Crystal, Space group, Case, Functional, Remark, Result, measured
ZnPt6Sc, P4/mmm, -, PBEsol, -, C33 331.7 GPa; C44 127.3 GPa; polycrystalline Poisson's ratio ν (Hill average) 0.314; longitudinal sound velocity v_l (polycrystalline) 4.566 km/s; aggregate shear-wave velocity V_S 2.377 km/s; elastic-constant Debye temperature T_D 321.3 K, -
CuSrSbOSe2, P21/m, "substitutional vanadium impurity at the Cu site, Δμ at the growth limit of lowest defect ΔH_f", r²SCAN with HSE06 band edges, further charges may be stable, defect formation energy at the valence band maximum (q = +2) 1.49 eV; defect formation energy at the valence band maximum (q = +1) 2.62 eV; defect formation energy at the valence band maximum (q = 0) 4.06 eV; defect formation energy at the valence band maximum (q = -1) 5.32 eV, -
Sn (100)–SnO2-terminated cubic perovskite-type BaSnO3 (001) interface, -, -, r²SCAN+rVV10 with HSE06 band edges, -, Schottky barrier Φ_n -0.217 eV, -
Pb2Cs3P7O21, P-1, -, r²SCAN shifted to the HSE06 gap+SOC, -, "direct absorption onset at α = 1 μm⁻¹ 5.68 eV; calculated onset–gap separation (E_onset − E_gap) 0.01 eV; direct absorption onset at α = 10 μm⁻¹ 5.75 eV; direct absorption coefficient at 589 nm 0.00 per μm; ideal solar cell efficiency η (thickness L = 0.5 μm, direct absorption) 0.0 %", -
Na2(NH3)2B12H12, P-3m1, "(0001) surface, ending in 3 H over N and 3 H", r²SCAN+rVV10, -, outward relaxation of surface H atoms relative to the slab center -0.06 Å, -
InSn3, P21/m, -, r2SCAN, -, distance between nearest tin atoms 3.04 Å; shortest In–Sn bond length 3.06 Å, -
lutetium orthoaluminate (LuAlO3), R-3c, -, HSE06, -, calculated E_g^dir 6.969 eV, -
Al3Pt (1 0 0), Pnma, film thickness 10.2 Å, r²SCAN+rVV10, -, γ_surf 1.80 J/m2, -
Ga2ZnSiS6, P2, ISPIN = 1, r²SCAN+rVV10, -, D_calc 3.39 g cm⁻³; cohesive energy E_c 3.93 eV atom⁻¹, -
wurtzite zinc monoselenide, P63mc, "biaxial ε_∥ = +2%, (11-20) plane", LDA, -, cell volume per atom 22.7 Å^3/atom, unstrained ZnSe (P63mc): volume = 22.39 Å³/atom (diffraction)
Al8Cr4La, I4/mmm, -, r2SCAN, -, wavenumber shift per unit pressure of the highest-lying mode 5.9 cm-1/GPa; γ_i of the highest-frequency mode 1.48; minimum Grüneisen coefficient of vibrational modes with wavenumbers of at least 50 cm-1 1.11; B 92 GPa, -
Li2KCs3P2, Pm, -, r²SCAN+D4, -, cell volume per atom 33.4 Å^3/atom, -
IrPt2O6, C2/m, at T = 600 K, r²SCAN+rVV10, -, median speed of heat-carrying phonons along the highest-κ direction 3.7 km/s; median lifetime of phonons carrying heat along the best-conducting direction 16 ps, -
Rb2CuAuF8, Immm, -, r²SCAN shifted to the HSE06 gap, -, long-wavelength limit of the optical refractive index n_∞ 1.61; electronic part of the relative permittivity (ε_el) 2.61; index of refraction at 589 nm 1.65; optical anisotropy Δn in the long-wavelength limit 0.249; Δn at 589 nm 0.282; Abbe number V_d 21, -
LiYSTe, P3m1, -, PBEsol, -, formation enthalpy -1.57 eV atom⁻¹, -
Zn5Au, Amm2, -, PBEsol, -, formation enthalpy -0.10 eV atom⁻¹, -
Ga2Te2IBr, Cm, -, r²SCAN shifted to the HSE06 gap+SOC, -, real part of the refractive index for E ∥ c at 589 nm 2.48; refractive index at 589 nm normal to the bc plane 2.59; index of refraction along b at a wavelength of 589 nm 2.76, -
zinc-blende beryllium polonide, -, -, r2SCAN, -, formation enthalpy -0.13 eV atom⁻¹, -
zinc tantalate (ZnTa2O6), R3, -, "HSE06, on the structure from r²SCANh", -, ε_∞ (HSE06) 4.54, -
BaGd2PtO5, P4/mbm, at 600 K, r2SCAN, -, κ_ph 1.8 W m⁻¹ K⁻¹; isotopically pure κ_ph 1.8 W m⁻¹ K⁻¹; lattice thermal conductivity at a grain size of 100 nm 1.7 W m⁻¹ K⁻¹; lattice heat diffusivity 0.66 mm²/s; isochoric volumetric heat capacity 2.74 MJ/(m³ K); heat-capacity-weighted anharmonic linewidth-to-frequency ratio in percent 7.1, -
MgS0.1875Se0.8125/Zn0.6875Cd0.3125S0.375Te0.625 on InP(001), -, -, HSE06+SOC, -, CBO (Zn0.6875Cd0.3125S0.375Te0.625 relative to MgS0.1875Se0.8125) -0.414 eV; VBO (MgS0.1875Se0.8125 relative to Zn0.6875Cd0.3125S0.375Te0.625) -1.696 eV; calculated energy gap of MgS0.1875Se0.8125 3.606 eV; calculated energy gap of Zn0.6875Cd0.3125S0.375Te0.625 1.496 eV, -
rhombohedral yttrium oxide fluoride, -, "C hopping between interstitial positions, net charge +4", HSE06, "In r2SCAN a form with the displaced host atom further from the guest, or the host further rearranged, lies up to 0.2 eV below the lowest compact form; In r2SCAN the search met a form with two or more host atoms on other elements' sites, 1.8 eV under the path's top; r2SCAN's value in the smaller cell, where this and the later corrections are taken, differs from the larger cell's by 0.26 eV; this method missed its lab check", E_m in the (0 0 1) plane 1.35 eV, -
PtLi5O4, P-1, -, r2SCAN, -, size of the spin moment per platinum atom with spin-orbit interaction included 0.33 μ_B, -
MgSc2HfO6, R3, -, r2SCAN, -, powder SHG coefficient 2.07 pm/V; maximum SHG coefficient d for parallel pump and harmonic polarizations 2.95 pm/V; Miller δ 0.072 pm/V, -
HfTi2Pd2, I4/mmm, -, r2SCAN, -, shear modulus 49.1 GPa; modulus of elasticity in tension 133 GPa; Poisson ratio 0.35; D_calc 9.71 g cm⁻³; bulk modulus (K) 146 GPa, -
CrSCl, Pmmn, -, rev-vdW-DF2, -, largest Cl–ligand distance in the first coordination shell 2.360 Å, -
amorphous Mo76Fe15N9, -, -, r2SCAN, a learned potential made the glass; some cells are partly ordered; this method failed its lab check, vibrational thermal conductivity κ_vib (300 K) 0.74 W m⁻¹ K⁻¹, -
PbEuLi2, Fm-3m, -, r2SCAN, -, formation enthalpy -0.51 eV atom⁻¹, -
Ca3Ta4O12F2, R-3m, -, HSE06, -, electronic part of the relative permittivity (ε_el) 3.85; refraction index 1.96; double refraction 0.046; below-bandgap Fresnel reflectance 0.106; electronic part of the polarisability (α_el) 33.0 Å³ per formula unit, -
GaS (0001) [P63/mmc] contacted by MoO2 (010) [P21/c], -, -, r²SCAN+rVV10 with HSE06 band edges, this method failed a lab check: a barrier's change between two metals on one substrate, Schottky barrier Φ_n 2.12 eV; Schottky barrier Φ_p 0.155 eV, -
ZnBeSe2, P-4m2, "(100) surface, ending in ZnSe over BeSe, from the bulk band edges", HSE06, -, surface electron affinity χ 2.63 eV, -
TaN (10-11) [P-62m] on Ba3GeO (010) [Pnma], -, -, r²SCAN+rVV10, this method failed a lab check: work of separation, interfacial work of separation 1.59 J/m2, -